Calculated properties

At the DFT (r2SCAN) level, strontium gallate (Ama2, orthorhombic) shows an average volume per atom of 15 Å3/atom. Experiment gives SrGa2O4 (P21/c) a volume of 14.42 Å³/atom (diffraction).
According to r2SCAN with HSE06 band edges, Li on the Sr site in ScBiSr₂O₆ (P2₁/c, monoclinic) (remark: further charges may be stable) has a number of unpaired electrons per defect of charge +2 of 1, a number of unpaired electrons per defect of charge +1 of 0.00 and a number of unpaired electrons per defect of charge -1 of 0.00.
According to DFT (r2SCAN), Au₃Cu₂Pd₈ (P2/m, monoclinic) has a reflectance at 450 nm of 57 %, a reflectance at 550 nm of 60 %, a reflectance at 633 nm of 63 % and a reflectance at 650 nm of 64 %.
At the hybrid DFT (HSE06) level, Au2InCuSb2 (R3m) shows a heat of formation of 0.0 eV per atom.
At the HISS level, Zn₄Sr₂Ba (Immm, orthorhombic) shows a theoretical E_gap of 0.0 eV.
According to r2SCAN+rVV10, Al₂InCsBr₈ (R3̄, rhombohedral) has an electron effective mass of 0.52 mₑ.
According to DFT (r2SCAN), Pb₃La₅C (P6₃/mcm, hexagonal) has a main component V_zz of the EFG tensor at Pb of 37.6 ×10²¹ V/m², a lead electric field gradient (EFG) asymmetry parameter of 0.45, a main component V_zz of the EFG tensor at C of -0.81 ×10²¹ V/m² and a carbon electric field gradient (EFG) asymmetry parameter of 0.00.
According to HSE06 with spin–orbit coupling, valence-band holes in AlMg₂SbO₆ (R3, rhombohedral) has a peak thermoelectric power factor per relaxation time at 300 K of 19 ×10¹⁰ W/(m K² s), a peak thermoelectric power factor per relaxation time at 600 K of 39 ×10¹⁰ W/(m K² s) and a peak thermoelectric power factor per relaxation time at 900 K of 47 ×10¹⁰ W/(m K² s).
According to DFT (r2SCAN), ZnAgGd₂ (110) (P4/mmm, tetragonal) (thickness t = 7.6 Å) has a near-Fermi-level density of states (DOS, window half-width ≈ 0.2 eV) of 0.979 states/eV per atom, a spin polarization near E_F of 18.41 % and a highest spin magnetic moment among all atomic sites of 7.059 μB.
At the DFT (r2SCAN) level, Au₆Pd₆Ba (Immm, orthorhombic) shows a reflectance at 450 nm of 46 %, a reflectance at 550 nm of 51 %, a reflectance at 633 nm of 56 % and a reflectance at 650 nm of 57 %.
According to r2SCAN+rVV10, orthorhombic NbB(001) covered by orthorhombic Hf₃AlN(010) has a separation work of 5.23 J/m², a shortest interatomic distance across the interface of 2.23 Å and a contact potential difference of 0.89 eV.
At the r2SCAN+rVV10 level, C12H10Cl3P (C2/c) shows a density-of-states mass of conduction electrons of 8.5 mₑ, a N_c at 300 K of 6.2e+20 per cm³, an energy offset of the second conduction band from the first of 0.00 eV, a hole eff. mass of 7.6 mₑ, a density of states effective mass of holes of 6.1 mₑ and a 300 K effective density of valence-band states N_V of 3.8e+20 per cm³.
At the HLE17 level, In2BiSbSe4Te2 (Cm) shows an orientationally averaged effective hole mass (harmonic average) of 0.517 mₑ.
According to r2SCAN+rVV10 with HSE06 band edges, F-43m BAs(110) on F-43m CdS(110) has a VBO (BAs − CdS) of 1.74 eV and a CBO (BAs − CdS) of 1.38 eV.
According to r2SCAN+rVV10, RhSb₃S₈ (R3̄m, rhombohedral) (for T = 600 K) (remark: metallic, and in good metals electrons carry most of the heat; the lattice part leaves out scattering by electrons, so may be too high) has a lattice thermal conductivity along the a axis of 3.9 W/(m·K), a lattice thermal conductivity along the b axis of 3.9 W/(m·K) and a phonon thermal conductivity parallel to c of 0.89 W/(m·K).
At the r2SCAN+rVV10 level, tin gallium zinc oxide glass (Ga/(Sn+Ga+Zn) = 0.32, Zn/(Sn+Ga+Zn) = 0.07) (remark: a learned potential made the glass; this method failed its lab check; its conductivities tend to be low) shows a κ_AF at 600 K of 0.978 W/(m·K).
According to DFT (r2SCAN), half-Heusler SnPdHf (F4̄3m, cubic) (remark: signs depend on the cell's orientation) has a Pockels tensor component r41 of 0.92 pm/V.
According to DFT (r2SCAN), Au₄Ba₃ (Cmcm, orthorhombic) has an imaginary part of the interband dielectric function at 3 eV of 6.3 and an imaginary part of the interband dielectric function at 5 eV of 5.8.
At the DFT (r2SCAN) level, zirconium dioxide (C2/m, monoclinic) shows a heat of formation of -3.6 eV per atom. Measurements on ZrO2 (monoclinic, P21/c) find a formation enthalpy of -263.1 kcal/mol (298 K).
At the DFT-PBEsol level, PdHf₂N (P6₃/mmc, hexagonal) shows an average volume per atom of 15 Å3/atom.
According to MACE-MPA-0 (machine-learned potential), Mg2La3In (Cmmm) has a compression modulus of 42 GPa.
At the r2SCAN+rVV10 level, HfZrS6 (Pm) (at 600 K) shows a size of cubic forces relative to harmonic forces in per cent for classical thermal motion of 23, a Γ_4ph as a percentage of Γ_total for heat-carrying phonons of 14 and a percent of lattice heat conduction due to interband phonon tunneling of 3.
At the DFT (r2SCAN) level, NiCo₆As₄ (P6̄m2, hexagonal) shows a compression modulus of 163 GPa.
At the r2SCAN+rVV10 level, VPt₂Se₆ (P2₁/m, monoclinic) shows a N_5d(E_F) of Pt in states/(eV·Pt atom) of 0.037, a N_3d(E_F) of V in states/(eV·V atom) of 0.39 and a N_4p(E_F) of Se in states/(eV·Se atom) of 0.16.